Reported measurements

When Ce3MnBi5 (P63/mcm, Z = 2, 193 K, X-ray diffraction) is measured, the cell volume is 516.6 Å³.

When Zn3As2 (Zn3P2 type, P42/nmc, Z = 8) is measured, the cell volume is 814.1 Å³.

When C5H7 (P21/c, Z = 4, 178 K, diffraction) is measured, the cell volume is 453.8 Å³.

Researchers measured ZrFe6Ge4 (R-3m, hexagonal axes, 33 atoms per cell, powder X-ray diffraction) and found that its cell volume is 448.3 Å³.

Researchers measured PdSb (sudburyite, P63/mmc, 4 atoms per cell) and found that its cell volume is 80.5 Å³.

Researchers measured BaCuSe2O6 (C2/c, 40 atoms per cell, diffraction) and found that its cell volume is 658.8 Å³.

When CaMg(CO3)2 (dolomite, R-3, hexagonal axes, 30 atoms per cell) is measured, the cell volume is 320.8 Å³.

When InAs (zincblende, F-43m, Z = 4) is measured, the cell volume is 219.9 Å³.

Researchers measured TiS (P-6m2, 2 atoms per cell, powder) and found that its cell volume is 30.04 Å³.

When CoAg3H6C6N8 (C2/c, Z = 4, diffraction) is measured, the cell volume is 1434 Å³.

When C8H7NO6 (P21/m, Z = 2, 293 K, diffraction) is measured, the cell volume is 439.1 Å³.

Researchers measured K2LiAlF6 (cubic elpasolite, Fm-3m, Z = 4, high-pressure form) and found that its cell volume is 486.5 Å³.

Researchers measured C3H5O7N7 (Pc, Z = 2, 170 K, diffraction) and found that its cell volume is 438.7 Å³.

When Fe2WO6 (Pbcn, Z = 4, diffraction) is measured, the cell volume is 381.1 Å³.

When C20H8CoN6S8 (P-1, Z = 1, 253 K, diffraction) is measured, the cell volume is 605.6 Å³.

When H10AuC6Cl (P41, Z = 4, 100 K, diffraction) is measured, the cell volume is 791.1 Å³.

Researchers measured LiCa4(BN2)3 (cubic, Im-3m, Z = 2) and found that its cell volume is 360.2 Å³.

When KLaTe2 (R-3m, hexagonal axes, 12 atoms per cell) is measured, the cell volume is 459.1 Å³.

When MgCr2O4 (cubic normal spinel, Fd-3m, 56 atoms per cell, powder, Rietveld refinement of X-ray or neutron diffraction) is measured, the cell volume is 578.4 Å³.

When EuTe (Fm-3m, 8 atoms per cell, diffraction) is measured, the cell volume is 285.4 Å³.

Researchers measured CsCeCdSe3 (Cmcm, Z = 4, 153 K, diffraction) and found that its cell volume is 789.9 Å³.

Researchers measured BN (wurtzite, P63mc, Z = 2) and found that its cell volume is 23.73 Å³.

Researchers measured YBa2Cu3O6 (P4/mmm, Z = 1) and found that its cell volume is 175.6 Å³.

Researchers measured TlH6N3O12 (R-3, hexagonal axes, Z = 6, diffraction) and found that its cell volume is 1318 Å³.